We ran BEEF-vdW on tetragonal Mn3Nb2Zr (space group I4/mmm, #139) and found that its cell volume per atom is 15 A^3/atom.
When tetragonal Ag2TeF6 (space group P42/mnm, #136) is calculated with r2SCAN0, the cell volume per atom is 17 A^3/atom.
When Ti3SiN (space group Cmcm) is calculated with DFT (r2SCAN), the shortest Ti–N distance is 2.08 Å and the shortest Ti–Si distance is 2.56 Å.
We ran DFT (r2SCAN) on trigonal ZnIrMgSi (space group P-3m1, #164) and found that its lightness (L*) is 71, its a* (CIELAB colour) is 0.00, its CIELAB yellow-blue coordinate b* is 0.00 and its chroma (C*ab) is 0.00.
We ran r2SCAN+rVV10 on monoclinic PaSr2Na3S6 (space group C2/m, #12) and found that its effective mass of holes at 2° to the bc-plane normal is 1.5 mₑ, its mh* along b is 1.8 mₑ and its mh* (2° from c) is 2.4 mₑ.
When hexagonal Pt7Mo (space group P-6m2, #187) is calculated with hybrid DFT (HSE06), the N(E) within ~0.2 eV of EF is 0.902 states/eV per atom, the shear modulus (VRH average) is 68.31 GPa, the Hill Young's modulus EH is 189.7 GPa, the elastic tensor component C11 is 411.9 GPa, the elastic tensor component C12 is 216.2 GPa and the elastic tensor component C13 is 228.8 GPa.
We ran PBEsol + spin-orbit coupling on monoclinic WTa (space group Cm, #8) and found that its EPC constant λ is 0.30, its proportion of the total e-ph coupling strength λ carried by the three lowest-lying branches is 22 %, its Tc is 0.00 K, its anisotropic superconducting transition temperature is 0.00 K, its electronic specific heat coefficient γ including electron-phonon enhancement is 3.8 mJ/(K² mol of formula units) and its electronic density of states N(EF) for both spin directions is 0.63 per eV per atom.
When tetragonal Sn2CdMgP4 (space group I-4, #82) is calculated with HSE06 + spin-orbit coupling, the σ/τ (undoped, 900 K) is 0.00012 ×10¹⁸ per Ω m s.
When monoclinic MnAcCsTe3 (space group P21/m, #11) is calculated with r2SCAN+rVV10, the VB1–VB2 splitting in the spin channel of the VBM is 0.03 eV.
Measurements on unstrained SnO (P4/nmm) find a band gap of 0.7 eV. We ran mBEEF on SnO (space group Pmn21) (+2% biaxial strain in the (001) plane) and found that its calculated E_gap is 1.8 eV.
When monoclinic SnB12H12 (space group C2/c, #15) is calculated with DFT (r2SCAN), the number of 1s electrons per hydrogen atom in filled states is 0.9 and the normalized first moment of the occupied H 1s projected density of states about the VBM is -3.08 eV.
When cubic CuCoMo6 (space group Pm-3, #200) is calculated with AM05+SOC (remark: doubtful), the highest spin magnetic moment among all atomic sites is 0.554 μB.
When tetragonal TiSrN2 (space group P4/nmm, #129) is calculated with DFT (r2SCAN), the Vzz(Sr) is 4.70 ×10²¹ V/m², the electric field gradient asymmetry η at the strontium nucleus is 0.00, the magnitude of e²qQ/h at the Sr site is 34.7 MHz, the maximum strontium nuclear quadrupole resonance (NQR) frequency is 5.78 MHz, the Vzz(Ti) is 0.61 ×10²¹ V/m² and the electric field gradient asymmetry η at the titanium nucleus is 0.00.
Experiment gives unstrained CsBr (Pm-3m) a refractive index of 1.66 (mid-IR optics). When CsCl-type CsBr (space group Pm-3m, #221) (under biaxial strain of -2.4% in the (110) plane, other dimensions fixed) is calculated with G0W0+BSE, the refractive index at 589 nm including excitonic effects is 1.794.
When the point defect H_i in tetragonal CdMgSi2P4 (space group I-4, #82) (at the allowed chemical potentials that minimize its formation energy) is calculated with r2SCAN with HSE06 band edges, the defect formation enthalpy with the Fermi energy at midgap is 1.37 eV.
We ran DFT (r2SCAN) on the neutral point defect V_Ti in AlTi2C MAX phase (Ti-rich regime) and found that its defect formation energy without geometry optimisation is 5.80 eV.
When rhombohedral SiCl3 (space group R-3, #148) is calculated with SCAN+rVV10, the cell volume per atom is 28 A^3/atom.
When monoclinic V2MnTe6 (space group C2/m, #12) is calculated with r2SCAN+rVV10, the Vzz(Mn) is -1.26 ×10²¹ V/m², the electric field gradient asymmetry η at the manganese nucleus is 0.43, the magnitude of e²qQ/h at the Mn site is 10.1 MHz, the maximum manganese nuclear quadrupole resonance (NQR) frequency is 2.92 MHz, the Vzz(V) is 2.94 ×10²¹ V/m² and the electric field gradient asymmetry η at the vanadium nucleus is 0.64.
When tetragonal Al3Co4Ti (space group I4/mmm, #139) is calculated with PET-OMat-S (machine-learned potential), the incompressibility is 177 GPa.
When rhombohedral Zr3MnCs2O8 (space group R3m, #160) is calculated with r2SCAN+U shifted to the HSE06 gap, the n(E ⊥ c) at 589 nm is 1.91 and the real part of the refractive index for E ∥ c at 589 nm is 1.78.
We ran HSE06 + spin-orbit coupling on holes in the valence band of rhombohedral PdSr4O6 (space group R-3c, #167) and found that its peak relaxation-time-normalized power factor at 300 K is 8.0 ×10¹⁰ W/(m K² s), its peak relaxation-time-normalized power factor at 600 K is 14 ×10¹⁰ W/(m K² s) and its peak relaxation-time-normalized power factor at 900 K is 17 ×10¹⁰ W/(m K² s).
When monoclinic InIr2Mg8 (space group C2/m, #12) is calculated with DFT (r2SCAN), the average atomic basin volume of magnesium from Bader analysis is 8.5 Å³, the average atomic basin volume of iridium from Bader analysis is 54.7 Å³ and the average atomic basin volume of indium from Bader analysis is 53.5 Å³.
Experimentally, NbS2Cl2 (C2/m) has a band gap of 1.89 eV (single crystal, 298 K, indirect, optical absorption). We ran B3LYP on monoclinic NbS2Cl2 (space group C2/m, #12) (remark: it relaxed far from the starting structure) and found that its calculated E_gap is 3.1 eV.
We ran DFT (r2SCAN) on orthorhombic Au2Pt2Ca5 (space group Cmce, #64) and found that its wavelength of the reflectance dip is 410 nm and its R_min at the reflectivity dip is 29 %.
We ran r2SCAN+rVV10 shifted to the HSE06 gap on C14H20Br3IN2 (space group C2/c) and found that its n(0) is 1.80, its electronic contribution to the dielectric constant is 3.25, its n(589 nm) is 1.87, its long-wavelength Δn is 0.406, its 589 nm birefringence is 0.497 and its Abbe's number is 16.
When cubic Ca3SrSb3 (space group P213, #198) is calculated with r2SCAN+rVV10, the incompressibility is 41 GPa.
We ran r2SCAN with hybrid band edges on Hf0.6Sn0.4O2/GaN (remark: a learned potential made the glass) and found that its VBO (hole barrier) is 1.138 eV.
When cubic LiSr2CN2I3 (space group Fd-3m, #227) is calculated with DFT (r2SCAN), the electric field gradient asymmetry η at the carbon nucleus is 0.00, the Vzz(N) is 1.50 ×10²¹ V/m², the electric field gradient asymmetry η at the nitrogen nucleus is 0.00, the magnitude of e²qQ/h at the N site is 0.741 MHz, the maximum nitrogen nuclear quadrupole resonance (NQR) frequency is 0.556 MHz and the Vzz(I) is 3.55 ×10²¹ V/m².
When Ba3Pd2In9 (space group Immm) is calculated with DFT (r2SCAN), the elastic stiffness C44 is 28.2 GPa, the elastic stiffness C55 is 30.4 GPa and the elastic stiffness C66 is 26.4 GPa.
We ran r2SCAN+rVV10 on monoclinic TaRb2I8 (space group C2/m, #12) and found that its number of 4p electrons per rubidium atom in filled states is 6.0, its mean energy of the filled rubidium 4p states measured from the Fermi level is -11.50 eV, its number of 5d electrons per tantalum atom in filled states is 3.6, its number of 5p electrons per iodine atom in filled states is 5.3 and its mean energy of the filled iodine 5p states measured from the Fermi level is -2.79 eV.
When tetragonal InPtRhSc (space group I-4m2, #119) is calculated with DFT (r2SCAN), the wavelength of the reflectance dip is 410 nm and the R_min at the reflectivity dip is 41 %.
We ran r2SCAN+U+rVV10 on Fe(N2H5)2(SO4)2 (space group P-1) and found that its average atomic basin volume of iron from Bader analysis is 9.7 Å³, its average atomic basin volume of nitrogen from Bader analysis is 11.2 Å³, its average atomic basin volume of hydrogen from Bader analysis is 2.5 Å³, its average atomic basin volume of sulfur from Bader analysis is 3.6 Å³ and its average atomic basin volume of oxygen from Bader analysis is 15.5 Å³.